Calculated properties

Formula, Space group, System, Theory, Remark, Result
Sr3Zn2P4, C2/m, -, PET-MAD-S 1.6 (machine-learned potential), -, bulk modulus 55 GPa
Al0.5625Ga0.4375As0.3125P0.6875/GaAs on GaAs(001), -, -, HSE06+SOC, -, electron barrier from the first layer into the second -0.012 eV; hole barrier from the first layer into the second -0.514 eV; computed first layer's gap 1.830 eV; computed second layer's gap 1.304 eV
Ge2As2Te5, P-3m1, -, r2SCAN+rVV10, -, volume 27.3 Å³/atom
Hf4GeSb7, Pm, -, DFT (r2SCAN), -, plasma frequency 2.53 eV; rms Fermi velocity 4.34 ×10⁵ m/s; resistivity times mean free path 35.8 ×10⁻¹⁶ Ω m²; lowest plasma frequency 1.23 eV; highest plasma frequency 3.29 eV; resistivity times mean free path along best axis 22.3 ×10⁻¹⁶ Ω m²
Cu2MoSe4, P-42m, arsenic replacing selenium (As_Se), r2SCAN+rVV10 with HSE06 band edges, -, unpaired electrons (charge +1) 0.00; unpaired electrons (charge 0) 1; unpaired electrons (charge -1) 0.00
"GaSb/Al0.4375In0.5625As heterojunction, (001) orientation, at the in-plane lattice constant of Al0.4375In0.5625As", -, -, HSE06+SOC, -, electron barrier from the first layer into the second -0.462 eV; hole barrier from the first layer into the second 1.087 eV; computed first layer's gap 0.661 eV; computed second layer's gap 1.286 eV
Ru2PtAl3, Cmmm, at 1.5 GPa, PET-OMAD-S (machine-learned potential), -, lowest optical phonon at the zone centre (negative if imaginary) 115.6 cm⁻¹
HfNiBi, F-43m, -, hybrid DFT (HSE06), -, lowest optical phonon at the zone centre (negative if imaginary) 138.3 cm⁻¹
Cs4RbF6, R-3c, -, hybrid DFT (HSE06), -, computed band gap 0.33 eV
NiPt3O8, P-3m1, -, rev-vdW-DF2, -, hole mass (harmonic mean over directions) 2.436 m_e
PtSn(10-10)/SiSe2(010) interface, -, -, r2SCAN+rVV10 with HSE06 band edges, this method failed a lab check: a barrier's change between two metals on one substrate, electron barrier 0.844 eV; hole barrier 1.81 eV
full-Heusler Ru2MnGe, -, -, DFT (r2SCAN), -, volume 13.3 Å³/atom
VCrMnIr, F-43m, -, r2SCAN+SOC, -, spin magnetisation 0.63 T
NiTeO2, P1, -, r2SCAN+U, "One compound that might be among its lowest competing phases, Ni23Te42 (from the Materials Project, space group P-1, with 65 atoms in its primitive cell), went uncalculated, so the energy above the hull may be too low", energy above hull 215 meV/atom
amorphous Ga0.08Ge0.16Se0.494S0.266, -, -, r2SCAN+D3, a learned potential made the glass, formation energy -0.202 eV/atom
Tl3Mg2CdF9, P-3m1, -, DFT (r2SCAN), -, electron density of states mass 1.3 m_e; effective density of conduction states at 300 K 3.5e+19 per cm³; distance to the next conduction band 1.06 eV; hole mass 4.4 m_e; hole density of states mass 12 m_e; effective density of valence states at 300 K 1.1e+21 per cm³